In the lab, ZnP2 (P41212) shows a refractive index of 3.28 (single crystal, at 632.8 nm, in the basal plane, 293 K).
Q: What does GGA-PBEsol give for ZnP$_{2}$ (Pna2$_{1}$, no. 33)?
A: The lowest optical phonon at the zone centre (negative if imaginary) is 83.91 cm⁻¹, the mean electronic relative permittivity is 10.21 and the long-wavelength refractive index (mean over directions) is 3.196.

Q: What does r2SCAN+rVV10 with HSE06 band edges give for P substituting for S in Ba$_{2}$TiS$_{4}$ (Pnma, no. 62) (site 4c at 0.19 0.25 0.4, in the growth that favours it most)?
A: The formation energy with Fermi level at valence band top (charge +3) is -1.21 eV, the formation energy with Fermi level at valence band top (charge +2) is -0.47 eV, the formation energy with Fermi level at valence band top (charge +1) is 0.56 eV, the formation energy with Fermi level at valence band top (charge 0) is 2.10 eV and the formation energy with Fermi level at valence band top (charge -1) is 3.26 eV.

Task: estimate the HISS result for ordered InP$_{0.5}$As$_{0.5}$(110) (Pca2$_{1}$, no. 29) (10.3 Å film).
Answer: surface ionization energy 5.16 eV

Task: estimate the r²SCAN result for Fe2TiSi (Fm-3m).
Answer: density 6.93 g/cm³, energy above competing phases -37 meV/atom and cohesive energy 5.20 eV/atom

In the lab, Lu2V2O7 (Fd-3m) at ambient pressure shows an ordered moment of 0.97 μB (powder, for V, 5 K, SQUID saturation moment per V).
Task: estimate the r²SCAN result for pyrochlore Lu$_{2}$V$_{2}$O$_{7}$ (at 6 GPa).
Answer: density of states within about 0.4 eV of the Fermi level 0.221 states/eV per atom, spin polarisation near the Fermi level 99.97 % and largest spin moment on one atom 0.879 μB

Task: estimate the r2SCAN+rVV10 with HSE06 band edges result for the PbTe(111)/Cs$_{2}$Se$_{3}$(110) heterojunction.
Answer: valence offset (film less substrate) 0.487 eV and conduction offset (film less substrate) -0.766 eV

Task: estimate the r²SCAN result for ScRuSn$_{4}$ (I4/mcm, no. 140).
Answer: interband ε2 (3 eV) 17 and interband ε2 (5 eV) 12

Q: What does r²SCAN give for ZrAuGa (P63mc)?
A: The bulk modulus is 131 GPa.

Q: What does r²SCAN give for TiFe$_{2}$Ir (F$\bar{4}$3m, no. 216)?
A: The states at the Fermi level per eV per atom of its element (Ti 3d) is 0.27, the states at the Fermi level per eV per atom of its element (Fe 3d) is 0.29 and the states at the Fermi level per eV per atom of its element (Ir 5d) is 0.18.

Task: estimate the r2SCAN+rVV10 result for AgAuIn$_{2}$S$_{4}$ (I$\bar{4}$2m, no. 121).
Answer: theoretical least direct gap with spin-orbit coupling 0.06 eV

Task: estimate the r²SCAN result for a random alloy of In0.25Dy0.75TaO4 (P2/c).
Answer: mixing energy 16.1 meV/atom, interaction parameter 0.515 eV per shared site, density 8.89 g/cm³ and volume above Vegard's law 1.1 %

Task: estimate the r²SCAN result for SrCu$_{4}$As$_{2}$ (R$\bar{3}$m, no. 166).
Answer: resistivity times mean free path along worst axis 38.6 ×10⁻¹⁶ Ω m²

Q: What does r2SCAN+rVV10 with HSE06 band edges give for H in an interstitial position in Rb$_{2}$S$_{2}$ (P$\bar{6}$2m, no. 189)?
A: The emission width at 300 K (electron capture at charge 0) is 0.50 eV.

Q: What does r2SCAN+U shifted to the HSE06 gap give for NiSnF$_{4}$ (C2/c, no. 15)?
A: The refractive index at long wavelengths is 1.67, the electronic permittivity is 2.79, the refractive index at 589 nm is 1.70, the birefringence at long wavelengths is 0.022, the birefringence at 589 nm is 0.026 and the Abbe number is 29.

Q: What does r2SCAN and r2SCAN+rVV10 give for Ba$_{4}$PdP$_{2}$ (I$\bar{4}$2d, no. 122)?
A: The highest polar longitudinal frequency is 252 cm-1.

Q: What does r²SCAN give for Co13Ir2 (P-1)?
A: The bulk modulus is 215 GPa.

Q: What does r²SCAN give for LaRh$_{6}$P$_{4}$ (P$\bar{6}$m2, no. 187)?
A: The permittivity at 633 nm (ε1) is 12 and the permittivity at 633 nm (ε2) is 20.

Task: estimate the r²SCAN result for DyCr$_{4}$Al$_{8}$ (I4/mmm, no. 139).
Answer: elongation of the equilibrium shape 1.02, flatness of the equilibrium shape 1, share of the equilibrium shape on its main form of face 29 %, mean surface energy of the equilibrium shape 1.63 J/m², formation energy of a 5 nm particle -0.102 eV per atom and sphericity of the equilibrium shape 0.96

Task: estimate the r2SCAN+rVV10 result for C12H8Eu2N4O14 (C2/c).
Answer: bulk modulus 28 GPa

Q: What does r²SCAN give for K4Cu3Cl10 (I4/mmm)?
A: The theoretical band gap is 0.00 eV.

Q: What does r²SCAN give for BaGdZn$_{3}$GaO$_{7}$ (P6$_{3}$mc, no. 186)?
A: The bulk over shear modulus is 2.95, the longitudinal sound speed is 5.49 km/s, the transverse sound speed is 2.65 km/s, the mean sound speed is 2.98 km/s, the Debye temperature is 368 K and the minimum lattice thermal conductivity is 1.0 W/(m K).

As measured, Lu2O3 (Ia-3) has a longitudinal speed of sound of 5.073 km/s (Mn2O3 type, polycrystal, 293 K, 96% dense, resonance), a transverse speed of sound of 2.772 km/s (Mn2O3 type, polycrystal, 293 K, 96% dense, resonance) and a Debye temperature of 376.1 K (Mn2O3 type, polycrystal, 293 K, from elastic constants, 96% dense).
Task: estimate the r²SCAN result for Lu2O3 (Ia-3).
Answer: bulk over shear modulus 2.18, longitudinal sound speed 5.26 km/s, transverse sound speed 2.80 km/s, mean sound speed 3.13 km/s, Debye temperature 388 K and minimum lattice thermal conductivity 1.0 W/(m K)

Experimentally, unstrained CdS (P63mc) has a band gap of 2.4 eV (295 K).
Task: estimate the revM11 result for B1 CdS (+3.6% biaxial strain in the (111) plane).
Answer: theoretical band gap 5.63 eV

Q: What does r2SCAN+rVV10 give for C$_{9}$H$_{10}$Cl$_{2}$CuN$_{2}$ (P$\bar{1}$, no. 2)?
A: The elastic constant (C45) is -0.9 GPa, the elastic constant (C46) is -1.3 GPa and the elastic constant (C56) is -1.7 GPa.

Q: What does GGA-PBEsol give for Ge$_{4}$O$_{2}$SBr$_{2}$ (C2/m, no. 12)?
A: The lowest optical phonon at the zone centre (negative if imaginary) is -62.85 cm⁻¹.

Task: estimate the r²SCAN result for LiCNS (R3m, no. 160).
Answer: lowest optical phonon at the zone centre (negative if imaginary) 96.76 cm⁻¹, mean electronic relative permittivity 2.470, long-wavelength refractive index (mean over directions) 1.572 and birefringence (extraordinary less ordinary index) 0.321

Task: estimate the r2SCAN with HSE06 band edges result for interstitial S in CaY$_{2}$S$_{4}$ (Pnma, no. 62) (in the growth that favours it most) (remark: further charges may be stable).
Answer: formation energy with Fermi level at valence band top (charge 0) 0.90 eV and formation energy with Fermi level at valence band top (charge -2) 5.24 eV

Q: What does r²SCAN give for CaPd2In (P63/mmc)?
A: The field gradient Vzz (Ca) is -2.27 ×10²¹ V/m², the field gradient's asymmetry (Ca) is 0.00, the quadrupole coupling size (Ca) is 2.24 MHz, the highest NQR line (Ca) is 0.480 MHz, the field gradient Vzz (Pd) is 0.91 ×10²¹ V/m² and the field gradient's asymmetry (Pd) is 0.00.

Q: What does r2SCAN+rVV10, with independent particles give for Ta2TeSe2 (P21/m)?
A: The film's extinction coefficient k at 365 nm is 1.80 and the film's refractive index n at 365 nm is 3.26.

Task: estimate the r2SCAN with HSE06 band edges result for InGaAs$_{2}$(001) covered by Ti$_{5}$Si$_{3}$ (remark: this method failed a lab check: a barrier's change between two contacts on one III–V crystal; this method failed a lab check: a barrier's change between two nitrides or other such compounds on Si or Ge).
Answer: electron barrier 0.00 eV and hole barrier 0.52 eV

Q: What does r2SCAN shifted to the HSE06 gap give for KAg$_{2}$PS$_{4}$ (I$\bar{4}$2m, no. 121)?
A: The refractive index at long wavelengths is 2.30, the electronic permittivity is 5.28, the refractive index at 589 nm is 2.42, the birefringence at long wavelengths is 0.135, the birefringence at 589 nm is 0.150 and the onset of direct absorption at 1 per μm is 3.43 eV.

Task: estimate the HSE06+SOC result for electrons in cubic PbTiO3 (Pm-3m).
Answer: Seebeck coefficient at 900 K (doping 1e+18 per cm³) -777 μV/K, Seebeck coefficient at 900 K (doping 1e+19 per cm³) -579 μV/K, Seebeck coefficient at 900 K (doping 1e+20 per cm³) -381 μV/K and Seebeck coefficient at 900 K (doping 1e+21 per cm³) -184 μV/K